DFT results

formula, space group, system, functional, remark, theoretical energy band gap [eV], expt.
α-CTa2, -, +1.5% biaxial strain in the (11-20) plane, vdW-DF-C09, -, 0.00, "unstrained CTa2 (P-3m1): band gap 0 eV (a metal, no gap)"
F4KSb, Pmmn, -, r²SCAN, -, 4.90, -
Cs2Np2S6Zn, C2/m, -, HSE, -, 2.42, -
MoNb2S8Ti, Imm2, at 1 GPa, rev-vdW-DF2, -, 0.00, -
Am3SbTe2, Immm, -, HSE, -, 0.00, -
BrSb2Te, R-3m, -, HSE, -, 0.28, -
tetragonal NiO4Pr2, I4/mmm, -, r2SCAN+U, 4f levels left out, 1.50, -
CdBe4Te5, I-4m2, -, HSE, -, 2.48, -
RuGe, C2/m, -, HSE, -, 0.00, "RuGe (B20 cubic, P213): band gap 0.15 eV (ceramic, electrical resistivity)"
Cd4MgS2Se3, R3m, -, r²SCAN, -, 1.33, -
GeN, P3m1, -, r²SCAN, -, 2.09, -
GaMn2Zn6, Fmmm, -, r²SCAN, -, 0.00, -
Li4N2Sr, I41/amd, -, HSE, -, 1.83, -
Ag3PSe4, Pmn21, "(100) surface, 7.8 Å film", r²SCAN, -, 1.77, -
Ga4K2O7, P-31m, -, PBE0, -, 5.59, -
Cl6InNa2Sc, R3, R3 order with 50% unlike pairs, HSE, -, 3.87, -
AgNO3, R-3c, -, rSCAN, -, 2.25, -
Cd3HgTe4, R3m, +0.75% uniaxial strain along [1-100], evGW0@r2SCAN, -, 0.92, "Cd0.75Hg0.25Te (alloy, F-43m): optical gap 1.03 eV (film, electrodeposited, annealed at 300 C, optical absorption)"
MgSe4Sn3, Cmmm, -, r²SCAN, -, 0.00, -
BaSrTe2, P4/mmm, -1% uniaxial strain along [001], HSE, -, 2.37, -
NaPSn, R3m, -, r2SCAN+rVV10, -, 0.94, "NaPSn (P63mc): optical gap 0.95 eV (from a Tauc plot for an indirect gap, at an unstated temperature, by diffuse reflectance)"
O6Sb2SnSr, R3, +3% uniaxial strain along [0001], GW (G0W0@r2SCAN), -, 4.76, -
L12 Ni3Pd, -, -, HSE, -, 0.00, -
Na2O6RhSn, P21/c, -, HSE, -, 1.20, -
AsAuSr, P-6m2, -2.4% biaxial strain in the (0001) plane, HSE03+SOC, -, 0.00, -
BeS2Se2Zn3(11-20) surface, R3m, 7.6 Å film, HSE, -, 3.55, -
naquite (FeSi), -, "+3% uniaxial strain along [110], other dimensions held", r²SCAN, -, 0.28, "unstrained FeSi (cubic, P213): band gap 0.06 eV (approximate, below 100 K; gap closes at higher temperature)"
BrCdF, P21/m, -, r2SCAN+rVV10, -, 3.00, -
CrNb6, C2/m, -, LDA, -, 0.00, -
RuIrBe2GaGe, P4mm, -, HSE, -, 0.00, -
BeCr2Se4, Fd-3m, -, HSE, -, 1.49, -
IrS3Y4, Cmmm, -, r²SCAN, -, 0.00, -